Simulation summary

Calculations on Se vacancy in TlLaGeSe4 (space group Pbca) (site 8c at 0.09 0.66 0.7) with DD-RSH-CAM (remark: further charges may be stable) yield a charge-state transition level (2+/0) referenced to the VBM of 0.73 eV and a charge-state transition level (2+/0) under the CBM of 1.49 eV.

With r²SCAN, we obtain for Mg6RhAg2 (space group P-3m1) a volume-normalized absorption cross section of a small nanosphere in water (400–700 nm) of 15 μm²/μm³ and a volume-normalized absorption cross section of a small nanosphere in water (700–1350 nm) of 4.6 μm²/μm³.

With an optimally tuned hybrid with spin-orbit coupling, we obtain for Ti2SnO6 (space group P-31m) a calculated energy gap of 3.69 eV.

Calculations on the (010) surface of BaCF (space group C2/m) (4.3 Å film) with r²SCAN+rVV10 yield a surface energy of 0.60 J m⁻².

Calculations on TiS (space group P-6m2) with r²SCAN yield a volume of 14.8 Å3/atom. In experiments on TiS (R-3m), the volume is 14.86 Å³/atom (diffraction).

Calculations on a random alloy of (Gd0.75Ho0.25)2Ti2O7 (space group Fd-3m) with r²SCAN (remark: The cell didn't keep the structure that is given, since the atoms of one kind of site moved 0.09 Å together, so its values are those of a distorted form) yield a ΔH_mix of 0.4 meV atom⁻¹, an alloy interaction parameter of 0.010 eV per shared site, a net spin magnetization excluding the 4f moments of holmium of 0.00 μ_B/atom, a density ρ of 6.68 g/cm^3 and a deviation from Vegard's law, (V − V_Vegard)/V_Vegard of 0.1 %.

Calculations on P3121 Te(10-10) on P63mc AlN(10-10) with r²SCAN+rVV10 with HSE06 band edges yield a valence band discontinuity ΔEv (positive if higher in Te) of 2.27 eV and a conduction band discontinuity ΔEc (positive if higher in Te) of -2.96 eV.

With r²SCAN, we obtain for CaNiGe2 (space group Cmcm) a superconducting transition temperature for μ* = 0.10 of 0.92 K and a superconducting transition temperature for μ* = 0.16 of 0.17 K.

With r²SCAN+U, we obtain for Tl2PbV3F12 (space group C2/m) a Tl 6s contribution to N(EF) in states per eV per Tl atom of 0.00, a Tl 6p contribution to N(EF) in states per eV per Tl atom of 0.012, a Pb 6s contribution to N(EF) in states per eV per Pb atom of 0.00, a Pb 6p contribution to N(EF) in states per eV per Pb atom of 0.014, a V 3d contribution to N(EF) in states per eV per V atom of 1.01 and a F 2p contribution to N(EF) in states per eV per F atom of 0.029.

Calculations on LiUI4Cl2 (space group C2) with r²SCAN+rVV10 yield a volume of 36.4 Å3/atom.

Calculations on NiPt3 (space group Pmm2) with r²SCAN yield a Ni atomic magnetic moment μ(Ni) of 1.13 Bohr magnetons.

Calculations on Ca2Pd3AuGa4 (space group P-4m2) with r²SCAN yield an electronic density of states N(EF) with SO coupling of 0.50 per eV per atom.

Calculations on S vacancy in HfS2 (space group P63/mmc) (in the growth that favours it most) with r²SCAN+rVV10 with HSE06 band edges (remark: further charges may be stable) yield a formation energy E_f of the defect with charge +2 for a Fermi level at the top of the valence band of -0.52 eV and a formation energy E_f of the defect with charge +1 for a Fermi level at the top of the valence band of 1.04 eV.

With r²SCAN, we obtain for L21 Ni2ZnGe a pressure derivative of the highest mode frequency of 2.9 cm-1/GPa, a −∂ln ν/∂ln V for the topmost phonon mode of 2.37, a lowest mode gamma of vibrations at 50 cm-1 or higher of 2.19 and a modulus of volume elasticity of 177 GPa.

With r²SCAN, we obtain for the Sr2PdO4(010) surface (space group Pbam) (film 4.9 angstroms in thickness) a surface electron affinity of 2.83 eV.

Calculations on Cd on Ga's site in wurtzite GaN (space group P63mc) with HSE (remark: further charges may be stable) yield a ZPL (e⁻ capture at q = 0) of 2.63 eV and a mean phonon energy ħω for electron capture at q = 0 of 59 meV.

Calculations on Ga(SO4)F (space group C2/c) (calculated at 300 K) with r²SCAN yield a frequency ω at which the normalized cumulative κL reaches 50% of 69 cm-1 and a frequency ω at which the normalized cumulative κL reaches 90% of 214 cm-1.

Calculations on Os(0001) deposited on diamond-type C(110) with r²SCAN+rVV10 with HSE06 band edges yield an n-type SBH of 4.09 eV.

Calculations on Au4In2Bi3 (space group C2/m) with r²SCAN+rVV10 yield a ρλ along the worst axis of 20.5 ×10⁻¹⁶ Ω m².

With r²SCAN+rVV10 with HSE06 band edges, we obtain for a niobium dopant on a hafnium site (Nb(Hf)) in HfI4 (space group C2/c) (growth conditions giving the lowest defect formation energy) (remark: further charges may be stable) a formation energy (EF = Eg/2) of 1.62 eV.

With r²SCAN+rVV10, we obtain for PaOBr2 (space group R3m) a magnitude of ms(Pa) with SOC of 0.58 Bohr magnetons and a total spin magnetization with SOC of 0.94 μB per formula unit.

With r²SCAN, we obtain for Ga2AlSb3 (space group P63mc) a calculated energy gap of 0.59 eV.

Calculations on TlAg2PO4 (space group I222) with r²SCAN yield an E_f of -1.39 eV per atom.

Calculations on SrPr2Se4 (space group I-42d) with r²SCAN+rVV10 shifted to the HSE06 gap (remark: 4f levels left out) yield a calculated energy difference ΔE (absorption onset minus band gap) of 0.28 eV, a threshold energy for direct absorption of 10 per micrometer of 3.17 eV, an absorption coefficient at 589 nm from direct transitions of 0.00 per μm and an ideal PCE at 0.5 μm absorber thickness (direct transitions only) of 7.6 %.